r2SCAN+DMFT at 600 K with a fixed double counting, paramagnetic gives Sc3PtAl3Si2 [#189] a paramagnet's gap by DMFT of 0.0 eV, a mass enhancement by DMFT of 1.00, a largest instantaneous local moment along one axis by DMFT of 0.88 μB and a paramagnet's largest lasting local moment along one axis by DMFT of 0.00 μB.
r2SCAN+rVV10 with HSE06 band edges gives F-43m CuCl(110) on Fd-3m Si(110), fit 2 (remark: this method missed its lab check) a conduction offset (film less substrate) of 1.21 eV.
r²SCAN predicts that Sr3Ca [#221] has an absorption of a small sphere in water (400 to 700 nm) of 79 μm²/μm³ and an absorption of a small sphere in water (700 to 1350 nm) of 6.9 μm²/μm³.
rVV10 predicts that AlN [Fm-3m] (-0.75% uniaxial strain along [001]) has a volume of 8.6 Å³ per atom. In the lab, unstrained AlN (P63mc) shows a volume of 10.43 Å³/atom (diffraction).
r2SCAN with HSE06 band edges gives the point defect Sn_i in Sr2Sn [#62] (in the growth that favours it most) a formation energy with Fermi level at valence band top (charge +2) of 1.72 eV, a formation energy with Fermi level at valence band top (charge +1) of 1.71 eV, a formation energy with Fermi level at valence band top (charge 0) of 1.85 eV, a formation energy with Fermi level at valence band top (charge -1) of 2.31 eV and a formation energy with Fermi level at valence band top (charge -2) of 2.89 eV.
r²SCAN gives the (102) surface plane of tetragonal La2CoO4 [#139] a surface energy of 0.99 J/m².
r²SCAN predicts that DyRuAsO [#129] has an interband ε2 (0.5 eV) of 4.5, an interband ε2 (0.75 eV) of 4.8, an interband ε2 (1 eV) of 4.7, an interband ε2 (1.25 eV) of 4.9, an interband ε2 (1.5 eV) of 4.4 and an interband ε2 (2 eV) of 14.
r²SCAN predicts that the (001) surface plane of KCu2(SO4)2(OH)2 [#12] (terminated by a half-occupied layer of KO2 over S, from the bulk band edges) has a surface ionization energy of 6.67 eV.
r²SCAN predicts that the Mössbauer signal from 189Os nuclei in Sm3Os2O10 [#2] has an isomer shift against a source of ¹⁸⁹Ir (Os) of -0.87 mm/s.
r²SCAN gives Hf3NiIr2ZnGa2 [Amm2] an interband ε2 (3 eV) of 18 and an interband ε2 (5 eV) of 14.
r2SCAN+rVV10 predicts that the (101) surface plane of Cd3SiO5 [#129] has a surface ionization energy of 6.02 eV.
r²SCAN predicts that Mg3Ga6Al [#71] has a permittivity at 633 nm (ε1) of -26 and a permittivity at 633 nm (ε2) of 35.
r2SCAN+rVV10 gives Ge–Se–S glass (6 at.% Ge, 37 at.% Se and 57 at.% S) (remark: a learned potential made the glass; this method failed its lab check; its conductivities tend to be low) a Allen-Feldman thermal conductivity (100 K) of 0.117 W/(m K), a Allen-Feldman thermal conductivity (150 K) of 0.123 W/(m K), a Allen-Feldman thermal conductivity (200 K) of 0.126 W/(m K), a Allen-Feldman thermal conductivity (250 K) of 0.127 W/(m K), a Allen-Feldman thermal conductivity (400 K) of 0.129 W/(m K) and a Allen-Feldman thermal conductivity (500 K) of 0.129 W/(m K).
HSE06 predicts that Li2InGaSe2Te2 [C2] has a volume of 28.0 Å³ per atom.
HSE06 gives Ti2NbPt [Fm-3m] an energy of formation of -0.57 eV per atom.
r2SCAN+U gives Ce4WO10 [#87] a sizes of spin moments (with spin-orbit coupling, W) of 1.12 μB and a net spin moment (with spin-orbit coupling) of 1.97 μB per formula unit.
r²SCAN gives Ta3Ga7 [#12] a unscreened plasma energy of free electrons of 3.30 eV, a least unscreened plasma energy over polarisations of 2.93 eV, a lowest plasmon of 17.69 eV, a sunlight absorbed by an opaque piece of 42 %, a daylight through a 10 nm film of 19 % and a width of hyperbolic range of 0.00 eV.
r2SCAN with HSE06 band edges gives Ti on Ta's site in NaBa3TaO6 [R-3c] an emission width at 300 K (electron capture at charge 0) of 0.62 eV.
r2SCAN+rVV10 predicts that C14H15NO4 [#15] has a distance to the next valence band of 0.00 eV.
HSE06 gives Bi2O2(TeO3) [#15] a calculated band gap of 3.21 eV. In the lab, Bi2O2(TeO3) (Aem2) shows a band gap of 3.21 eV.
r2SCAN+D4 with the gap of G₀W₀@r2SCAN, with independent particles predicts that La2HPO2 [Cmcm] (gap: G0W0, wavelength: 193, period: 100, width: 30, height: 150) has a film's refractive index n at 193 nm of 2.38 and a film's extinction coefficient k at 193 nm of 0.85.
r2SCAN+rVV10 predicts that C14H12N2O5S [#4] has an electrons per atom (filled shells, N 2p) of 2.9, a band centre from the valence band top (filled shells, N 2p) of -6.07 eV, an electrons per atom (filled shells, S 3p) of 1.6 and a band centre from the valence band top (filled shells, S 3p) of -7.24 eV.
r²SCAN predicts that BaCO3 [#160] has a density of 4.37 g/cm³, an energy above competing phases of 21 meV/atom and a cohesive energy of 6.04 eV/atom. Experiment gives BaCO3 (witherite, Pnma) a density of 4.3 g/cm³.
r2SCAN+rVV10 predicts that Sr4Mo3O10 [I4/mmm] has a density of 5.92 g/cm³, an energy above competing phases of -4 meV/atom, a cohesive energy of 5.94 eV/atom and a states at Fermi level of 0.24 per eV per atom.